Within HSE06, ClO$_2$F (P1, no. 1) is found to have a theoretical least direct gap of 5.49 eV.
Within a study of an altermagnet's splitting in HSE06 (with r2SCAN's k-mesh correction), La$_4$Co$_4$O$_{11}$ (Pm, no. 6) is found to have a mean altermagnetic splitting in HSE06 of 0.012 eV.
LiSiON (Pnma, no. 62) was studied in HSE06, where its theoretical least direct gap equals 6.79 eV.
In experiments on Li2ZrTeO6 (R3), the volume is 10.70 Å³/atom (diffraction). Within r2SCAN, Li$_2$ZrTeO$_6$ (R3, no. 146) is found to have a volume of 10.7 Å³ per atom.
Within PBE, NiTi2 (P-3m1) is found to have a density of states within about 0.2 eV of the Fermi level of 1.136 states/eV per atom and a mean Fermi velocity of 2.966 10⁵ m/s.
Within r2SCAN+D4, Ag2CO3 (P21/m) is found to have a holes' least distance to the next band, among the states near their edge of 0.89 eV, a hole mass in the lightest direction of 0.82 mₑ, a hole mass in the heaviest direction of 36.56 mₑ and a holes' distance to the next band at their edge of 1.39 eV.
Within r2SCAN, TiCrC$_2$ (P6$_3$/mmc, no. 194) is found to have an energy of formation of -0.43 eV per atom.
LiNiVO$_4$ (Imma, no. 74) (element: Li) was studied in r2SCAN+U, where its mean binding energy of the Li equals 4.78 eV per atom, its mean voltage for removing all the Li equals 4.78 V, its energy above rivals with all the Li removed equals 122 meV per atom, its mean voltage of taking out all its Li equals 4.78 V and its energy above rivals once emptied of Li equals 122 meV per atom.
In$_2$AlP$_2$Sb (I$\bar{4}$m2, no. 119) was studied in PBE, where its hole mass (harmonic mean over directions) equals 0.120 m_e.
NaLaAu$_2$ (Cmcm, no. 63) was studied in PBE, where its density equals 8.94 g/cm³, its energy above competing phases equals 54 meV/atom, its cohesive energy equals 3.43 eV/atom and its states at Fermi level equals 0.62 per eV per atom.
As measured, Na2S (C1, Fm-3m) at ambient pressure has a density of 1.856 g/cm³. As measured, Na2S (antifluorite, Fm-3m) at ambient pressure has a = 6.539 Å. antifluorite Na2S (Fm-3m) (at 6 GPa) was studied in PBEsol, where its lattice constant a equals 6.197 Å, its density equals 2.178 g/cm³, its mean distance to the nearest neighbour equals 2.683 Å, its shortest distance from S to its first shell of neighbours equals 2.683 Å, its longest distance from S to its first shell of neighbours equals 2.683 Å and its change in volume equals -13.71 %.
wurtzite BP was studied in AM05, where its hole mass (harmonic mean over directions) equals 0.361 m_e.
Within r2SCAN, Mn$_5$Co$_8$Al$_3$ (Pm$\bar{3}$m, no. 221) is found to have a net moment of 1.25 μB per atom.
LiBe$_3$AlS$_5$ (Pna2$_1$, no. 33) was studied in r2SCAN, where its electronic permittivity equals 4.63, its lowest optical vibration at Γ equals 75 cm⁻¹, its highest vibration at Γ, with the longitudinal shift equals 640 cm⁻¹ and its mean frequency of the polar vibrations equals 454 cm⁻¹.
NaRhO$_2$ (R$\bar{3}$m, no. 166) (in the CuRhO$_2$ lattice) was studied in PBE, where its lowest optical phonon at the zone centre (negative if imaginary) equals -187.7 cm⁻¹.
MnNi4In (P63mc) was studied in r2SCAN, where its net moment equals 0.98 μB per atom.